Calculated properties

[r2SCAN] PbSn4Te5 in C2/m: volume = 32.9 Å³ per atom
[vdW-DF] NiSe₆Br₂ in P-1, No. 2: volume = 28.8 Å³ per atom
[SevenNet-l3i5 (machine-learned potential)] HgSc4As4Se in R3m, -3% uniaxial strain along [11-20]: volume = 29.3 Å³ per atom
[r2SCAN] ordered Ba₀.₅Sr₀.₅GaGe in P-3m1, No. 164: volume = 26.4 Å³ per atom
[PET-OMat-S (machine-learned potential)] Y2LaCu in P4mm: volume = 28.3 Å³ per atom
[r2SCAN] AuCu3Hg4 in P4/mmm: volume = 17.1 Å³ per atom
[r2SCAN] SnPt₂Pd₈ in C2/m, No. 12: volume = 15.3 Å³ per atom
[r2SCAN] GaSb₂O₆ in P4₂/mnm, No. 136: volume = 11.7 Å³ per atom
[r2SCAN] YAu2GaAl in P4/nmm: volume = 19.5 Å³ per atom
[r2SCAN] InCs₂Cl₅ in P4/mmm, No. 123, -0.5% axial strain in the [100] direction: volume = 36.0 Å³ per atom
[PBEsol] MoMgN₂ in P6₃/mmc, No. 194, under biaxial strain of -1.5% in the (10-10) plane: volume = 9.3 Å³ per atom; vs measured: unstrained MoMgN2 (P63/mmc): volume 9.68 Å³/atom (298 K, diffraction)
[MS2] RuMo₂Ti in F-43m, No. 216, at 9 GPa: volume = 14.5 Å³ per atom
[PBEsol] Nb6AlPb in Pm-3: volume = 17.8 Å³ per atom
[PET-MAD-S 1.6 (machine-learned potential)] CdK₂GeSe₄ in I-4, No. 82: volume = 30.7 Å³ per atom
[r2SCAN] Re9Al8Si10 in Pmm2: volume = 13.4 Å³ per atom
[r2SCAN] ordered Pt₅Se₀.₅S₃.₅ in P1, No. 1: volume = 17.1 Å³ per atom
[r²SCAN+rVV10] ZnAl2TiS6 in P2/m, no spin: volume = 18.4 Å³ per atom
[r2SCAN] ordered SrMgSi₀.₅Sn₀.₅ in P2₁/m, No. 11: volume = 28.1 Å³ per atom
[PBEsol+SOC] Sn2CdBi2 in I4/mmm: volume = 29.7 Å³ per atom
[r²SCAN+rVV10] MoMg₂Se₃ in P-1, No. 2: volume = 20.6 Å³ per atom
[MACE-MPA-0 (machine-learned potential)] ordered NaInTe₀.₅Se₁.₅ in C2, No. 5: volume = 32.9 Å³ per atom
[LDA] RbSrH2F in P4/mmm: volume = 20.2 Å³ per atom
[r²SCAN+rVV10] C4H7N3O4S in P21/c: volume = 9.1 Å³ per atom; vs measured: volume 9.78 Å³/atom (293 K, diffraction)
[TM] Al₂Ta₃Ti₃C₄ in P-3m1, No. 164: volume = 12.9 Å³ per atom
[Stillinger-Weber (force field)] zinc blende CdSe, +0.75% axial strain in the [111] direction: volume = 27.8 Å³ per atom; vs measured: unstrained CdSe (P63mc): volume 28.05 Å³/atom (diffraction)
[r²SCAN+rVV10] Pt(NH3)2Cl2 in P-1: volume = 11.3 Å³ per atom; vs measured: Pt(NH3)2Cl2 (P4/mnc): volume 11.83 Å³/atom (293 K, diffraction)
[PBEsol+SOC] HgCu₂Zr in Fm-3m, No. 225: volume = 15.6 Å³ per atom
[r2SCAN] In₃TaZr₁₂ in P4/mmm, No. 123: volume = 22.3 Å³ per atom
[PBEsol+D3(BJ)] Sr2C3 in Pnnm: volume = 19.0 Å³ per atom
[r2SCAN] ScSrO₂ in P2₁/m, No. 11: volume = 19.8 Å³ per atom
[r²SCAN+U] PtCu₃O₆ in P1, No. 1: volume = 10.2 Å³ per atom
[PET-OMat-S (machine-learned potential)] ordered CdSe₀.₂Te₀.₈ in Imm2, No. 44: volume = 35.0 Å³ per atom